Simulation summary

tantalum tungsten sulfide TaWS4, two-dimensional crystal by PET-OMat-S (machine-learned potential) → lowest q = 0 optical phonon frequency ν_opt (minus sign if imaginary) 112.4 cm^-1
Be2TeSe (I-42d, no. 122) by diffusion Monte Carlo on cohesion (with LDA's fixed nodes) → diffusion Monte Carlo cohesive energy 3.67 eV/atom
K-Au-Bi compound KAu2Bi (P4/nmm, no. 129) by r2SCAN+rVV10 → electron effective mass for density of states calculations 0.22 mₑ, electron effective mass in the lightest direction 0.11 mₑ, largest principal value of the conduction-band effective mass tensor 0.86 mₑ, splitting between the lowest and next conduction bands at the conduction band minimum 1.14 eV, hole density-of-states effective mass 3.17 mₑ, hole effective mass in the lightest direction 0.76 mₑ
Sr-In compound Sr2In (I4/mmm, no. 139) by PBEsol → magnetic moment 0.00 μB/atom
NaPdPtZn3 (P-6m2) by r²SCAN → ρ 8.42 g/cm^3, energy above the lowest-energy combination of other phases 18 meV per atom, cohesion energy 3.00 eV/atom, electronic DOS g(E_F) 0.21 per eV per atom
zirconium ruthenium silicide Zr2RuSi2 (P4/mbm, no. 127) by r²SCAN → ρ 6.78 g/cm^3, energy above the lowest-energy combination of other phases 25 meV per atom, cohesion energy 6.36 eV/atom, electronic DOS g(E_F) 0.32 per eV per atom
zinc-blende AlAs (F-43m, no. 216), [111] axis strained uniaxially by +2.25% by PBEsol on HSE06 bands+SOC → electron mobility averaged over all directions at room temperature 404.6 cm² V⁻¹ s⁻¹, electron mobility along the stress direction at room temperature 475.8 cm² V⁻¹ s⁻¹, electron mobility μ_e at room temperature averaged over directions normal to the stress axis 369.0 cm² V⁻¹ s⁻¹, isotropically averaged hole mobility (T = 300 K) 297.8 cm² V⁻¹ s⁻¹, hole mobility parallel to the applied stress at room temperature 95.49 cm² V⁻¹ s⁻¹, 300 K mobility of holes averaged over directions perpendicular to the stress 399.0 cm² V⁻¹ s⁻¹; vs expt.: unstrained AlAs (F-43m): electron mobility 294 cm²/(V s) (300 K, Hall mobility, relatively pure samples); unstrained AlAs (zincblende, F-43m): hole mobility 105 cm²/(V s)
cesium magnesium tin antimonide Cs2MgSn2Sb4 (Ibam, no. 72) by PBE → calculated E_g 0.45 eV
RaB2S4 (I4, no. 79), temperature: 300 by r2SCAN+rVV10 → Γ_4ph/Γ_total of heat-carrying phonons at room temperature (r2SCAN, BTE) 9 %, phonon MFP at 50% of cumulative κ_L at room temperature from the Boltzmann transport equation with r2SCAN 14.3 nm
CsCl-type VMn by r2SCAN+rVV10 → largest atomic magnetic moment 2.50 Bohr magnetons, μ_0M 0.09 T, magnitude of the spin polarisation P at the Fermi energy 10 %
rock-salt PbSe (Fm-3m, no. 225) by PBE → mean atomic volume 30.1 Å³/atom; vs expt.: volume 28.67 Å³/atom (298 K, diffraction)
CuAlO2, doped with 10^17.1 cm⁻³ Mg, grown at 1100 °C with anion share 0.62 and copper share 1 by HSE06 defect energies in mass-action equilibrium → log₁₀(compensating charge density/cm⁻³) 12.18, supersaturation in energy terms -1.11 eV